Computed values

Formula  Space group  System  Theory  Remark  Result  experimental value
HfS4Sr2  Pbam, orthorhombic  [010] axis strained by +1%, remaining dimensions unchanged  GGA-PBEsol  -  min. optical phonon freq. at Γ (imag. as negative) 19.18 1/cm; orientationally averaged electronic relative permittivity εr,∞ 6.215; n∞ (orientational average) 2.493  -
ordered In0.75Al0.25Bi  P-4m2, tetragonal  -  r²SCAN  -  min. optical phonon freq. at Γ (imag. as negative) 23.88 1/cm; Tr(κL)/3 at 300 K 5.945 W/m·K; in-plane (⊥ c) lattice thermal conductivity at 300 K 6.257 W/m·K; c-axis lattice thermal conductivity at 300 K 5.322 W/m·K; average κL at 300 K (isotopically pure) 5.948 W/m·K  -
MgSe6TeZn6  R3m, rhombohedral  -  r²SCAN  -  min. optical phonon freq. at Γ (imag. as negative) 25.60 1/cm; Tr(κL)/3 at 300 K 9.373 W/m·K; in-plane (⊥ c) lattice thermal conductivity at 300 K 10.33 W/m·K; c-axis lattice thermal conductivity at 300 K 7.462 W/m·K; average κL at 300 K (isotopically pure) 9.854 W/m·K  -
ordered Ga0.8Al0.2Sb  I-4m2, tetragonal  -  PET-OMAD-S (machine-learned potential)  -  min. optical phonon freq. at Γ (imag. as negative) 43.89 1/cm; Tr(κL)/3 at 300 K 22.76 W/m·K; in-plane (⊥ c) lattice thermal conductivity at 300 K 25.30 W/m·K; average κL at 300 K (isotopically pure) 23.15 W/m·K  -
Ca3SrO4  Cmmm  -  MACE-MPA-0 (machine-learned potential)  -  min. optical phonon freq. at Γ (imag. as negative) 136.4 1/cm  -
CoSb3  Im-3  at 0.5 GPa  r²SCAN  -  min. optical phonon freq. at Γ (imag. as negative) 82.20 1/cm; Tr(κL)/3 at 300 K 12.79 W/m·K; average κL at 300 K (isotopically pure) 12.94 W/m·K  CoSb3 (skutterudite, Im-3) at ambient pressure: thermal conductivity = 10.5 W/(m K) (lattice part)
AlRuSc2  P4/mmm, tetragonal  at 1.5 gigapascals  PET-OMat-S (machine-learned potential)  -  min. optical phonon freq. at Γ (imag. as negative) 159.3 1/cm  -
Al2LuO6Y  R-3, rhombohedral  in the unit cell of YScAl2O6  r²SCAN  -  min. optical phonon freq. at Γ (imag. as negative) 100.7 1/cm; orientationally averaged electronic relative permittivity εr,∞ 3.381; n∞ (orientational average) 1.839; double refraction (ne − no) -0.021  -
AlCo2Ga  Fm-3m  -  GGA-PBEsol  -  min. optical phonon freq. at Γ (imag. as negative) 229.0 1/cm  -
BaGa4O9Sr2  R32, rhombohedral  in the unit cell of BaSr2In4O9  r²SCAN  doubtful  min. optical phonon freq. at Γ (imag. as negative) -257.9 1/cm; orientationally averaged electronic relative permittivity εr,∞ 4.580; n∞ (orientational average) 2.140  -
8H-ZnS  P63mc  -  GGA-PBEsol  -  min. optical phonon freq. at Γ (imag. as negative) 33.23 1/cm; orientationally averaged electronic relative permittivity εr,∞ 6.079; n∞ (orientational average) 2.466; double refraction (ne − no) 0.006  ZnS (phase not stated): electronic permittivity = 5.2 (optical dielectric constant); ZnS (wurtzite, P63mc): size of the birefringence = 0.004 (single crystal, at 1400 nm); ZnS (zincblende, F-43m): refractive index = 2.26 (at 3000 nm)
Ni2SnTa2  Cmmm, orthorhombic  in the unit cell of Zr2Ni2Sn  PET-OMat-S (machine-learned potential)  -  min. optical phonon freq. at Γ (imag. as negative) 53.35 1/cm  -
Ga3La4Ni  Pmm2, orthorhombic  -  HSE  -  min. optical phonon freq. at Γ (imag. as negative) -42.75 1/cm  -
epsilon-InSe  P-6m2  at 4 GPa  r²SCAN+D3(BJ)  -  min. optical phonon freq. at Γ (imag. as negative) 30.33 1/cm; Tr(κL)/3 at 300 K 6.756 W/m·K; in-plane (⊥ c) lattice thermal conductivity at 300 K 8.185 W/m·K; c-axis lattice thermal conductivity at 300 K 3.899 W/m·K; average κL at 300 K (isotopically pure) 6.885 W/m·K  InSe (R3m) at ambient pressure: thermal conductivity = 8.5 W/(m K) (in the basal plane, 295 K, beam-offset time-domain thermoreflectance), thermal conductivity = 0.76 W/(m K) (along c, 295 K, time-domain thermoreflectance)
ordered In0.8Ga0.2As  Imm2, orthorhombic  -2% [100] uniaxial strain  PET-OMAD-S (machine-learned potential)  -  min. optical phonon freq. at Γ (imag. as negative) 42.97 1/cm  -
AlGa2In2N5  R3m, rhombohedral  -  GGA-PBEsol  -  min. optical phonon freq. at Γ (imag. as negative) 59.03 1/cm  -
Ge3Hg4S4Sn  P3m1, trigonal  -  PET-OMAD-S (machine-learned potential)  doubtful: it relaxed to a cell whose proportions differ from the given one's by over 8%  min. optical phonon freq. at Γ (imag. as negative) 32.25 1/cm  -
Be4Se3O  P-43m  -1% uniaxial strain along [110]  r²SCAN  -  min. optical phonon freq. at Γ (imag. as negative) 153.8 1/cm; orientationally averaged electronic relative permittivity εr,∞ 5.499; n∞ (orientational average) 2.345  -
Al3PdZr2  R-3m, rhombohedral  -  EAM (force field)  doubtful: it relaxed to a cell whose proportions differ from the given one's by over 8%  min. optical phonon freq. at Γ (imag. as negative) 84.92 1/cm  -
GeIrMn2  P4/mmm, tetragonal  -  r²SCAN  -  min. optical phonon freq. at Γ (imag. as negative) 134.2 1/cm  -
BeMg3TeS3  R3m  -  HSE  -  min. optical phonon freq. at Γ (imag. as negative) 97.26 1/cm  -
AsLaSSr  R3m, rhombohedral  -  r²SCAN  -  min. optical phonon freq. at Γ (imag. as negative) 95.20 1/cm; orientationally averaged electronic relative permittivity εr,∞ 7.525; n∞ (orientational average) 2.743  -
theta-tantalum mononitride  P-6m2, hexagonal  +0.75% isotropic strain within the (10-10) plane  r²SCAN  -  min. optical phonon freq. at Γ (imag. as negative) 512.0 1/cm  -
HfIr3  Pm-3m, cubic  -  GGA-PBEsol  -  min. optical phonon freq. at Γ (imag. as negative) 135.8 1/cm  -
Cu2HgS2SeSiTe  Cm, monoclinic  [100] axis strained by -1.5%, remaining dimensions unchanged  r²SCAN  -  min. optical phonon freq. at Γ (imag. as negative) 18.86 1/cm  -
ZnTlAlSe3Te  P1  -1.5% biaxial strain in the (001) plane  B3LYP  -  min. optical phonon freq. at Γ (imag. as negative) 58.28 1/cm  -
Al2RhRu  Fm-3m, cubic  in the unit cell of RhCoAl2  BEEF-vdW  -  min. optical phonon freq. at Γ (imag. as negative) 239.2 1/cm  -
La2NbO6Sr  R-3, rhombohedral  -  SevenNet-l3i5 (machine-learned potential)  -  min. optical phonon freq. at Γ (imag. as negative) 89.48 1/cm  -
Al6Ir4NbTa  I4/mmm, tetragonal  -  r²SCAN  -  min. optical phonon freq. at Γ (imag. as negative) 93.17 1/cm  -
L12 FeNi3  -  +1.2% isotropic strain within the (001) plane  r²SCAN  -  min. optical phonon freq. at Γ (imag. as negative) 201.0 1/cm  -
C2Si2V3W  P3m1, trigonal  -  PET-OMat-S (machine-learned potential)  -  min. optical phonon freq. at Γ (imag. as negative) 98.75 1/cm  -
GePdS4  P2/m, monoclinic  -  rVV10  -  min. optical phonon freq. at Γ (imag. as negative) 117.4 1/cm  -